Electron affinity
- Ta: 0.33 eV
- W: 0.82 eV
- Re: 0.060 eV
- Os: 1.08 eV
- Ir: 1.56 eV
- Pt: 2.13 eV